Calculated properties

formula, symmetry, system, method, remark, result, measured
rock salt indium(III) phosphide, -, -, r2SCAN meta-GGA, -, volume 20.7 Å³ per atom, InP (F-43m): volume 25.27 Å³/atom (diffraction)
Ba2Pt4AgIn3, "P-4m2, #115", -, r2SCAN meta-GGA, -, theoretical band gap 0.00 eV, -
KZnAs, P63/mmc, -, r²SCAN + SOC, "The undoped crystal's own electrons and holes change the coefficient by 10 μV/K or more up to 10¹⁸ per cm³ at 900 K, and the second set's often at heavier doping and lower temperature too. Those values hang on the gap, and on giving electrons and holes the same relaxation time. r2SCAN usually makes a gap too narrow. HSE06 gives these bands a gap of 1.15 eV", undoped carriers of each sign (600 K) 3.3e+15 per cm³; undoped carriers of each sign (900 K) 1.1e+17 per cm³, -
SrLaMg2Ru, "P4/mmm, #123", -, r2SCAN meta-GGA, -, absorption of a small sphere in water (400 to 700 nm) 25 μm²/μm³; absorption of a small sphere in water (700 to 1350 nm) 11 μm²/μm³, -
Si→Te substitution at the TiN(001)/Si(001) junction interface, -, 1.35 x 10^14 cm^-2, r2SCAN meta-GGA, a lone dopant may differ; an idealized interface; this method failed its lab check, electron barrier 0.59 eV; hole barrier 0.19 eV, -
Ba8BiAs3I4, "R-3m, #166", -, r²SCAN+rVV10, -, theoretical band gap 1.18 eV, -
La2HfPd9, P4/mmm, -, r2SCAN meta-GGA, -, colour CIELAB (L*) 80; colour CIELAB (a*) -3; colour CIELAB (b*) 2; colour CIELAB (C*) 4, -
Zr3Ta2Ga3, "P63/mcm, #193", -, r2SCAN meta-GGA, -, absorption of a small sphere in water (400 to 700 nm) 14 μm²/μm³; absorption of a small sphere in water (700 to 1350 nm) 4.2 μm²/μm³, -
MoTeS on MoSi2N4, -, -, HSE06 with r²SCAN's spin-orbit shift, -, theoretical lower sheet's gap 2.396 eV; theoretical upper sheet's gap 1.490 eV, -
monoclinic hafnium dioxide, "P21/c, #14", sulfur-calcium pair (S_{O}–Ca_{Hf}), HSE06 hybrid DFT, -, metastable transition level above valence band (+3/+2) 0.93 eV; metastable transition level below conduction band (+3/+2) 4.76 eV; metastable transition level above valence band (+2/+1) 2.36 eV; metastable transition level below conduction band (+2/+1) 3.33 eV; metastable transition level above valence band (+1/0) 1.54 eV; metastable transition level below conduction band (+1/0) 4.15 eV, -
Y2PdPt3Ge4, "P-4m2, #115", -, r2SCAN meta-GGA, -, bulk modulus 142 GPa, -
Nb4B2SnAs, P-6m2, -, WC, -, volume 15.4 Å³ per atom, -
La3Ni8Cu, "R3m, #160", -, r2SCAN meta-GGA, -, interband ε2 (3 eV) 16; interband ε2 (5 eV) 9.6, -
ZrGaZn2, "I4/mmm, #139", -, LDA+SOC, -, density of states within about 0.2 eV of the Fermi level 0.541 states/eV per atom; mean Fermi velocity 5.574 10⁵ m/s, -
beta-zirconium nitride iodide, -, free holes, HSE06 + SOC, -, Seebeck coefficient at 900 K (doping 1e+18 per cm³) 553 μV/K; Seebeck coefficient at 900 K (doping 1e+19 per cm³) 386 μV/K; Seebeck coefficient at 900 K (doping 1e+20 per cm³) 199 μV/K; Seebeck coefficient at 900 K (doping 1e+21 per cm³) 65 μV/K, -
tellurium dioxide, "Fdd2, #43", +2% (001) biaxial strain, HSE06 hybrid DFT, -, theoretical smallest direct gap 4.984 eV, "unstrained TeO2 (alpha-TeO2 (paratellurite), P41212): smallest direct gap 3.79 eV (powder, diffuse reflectance spectroscopy)"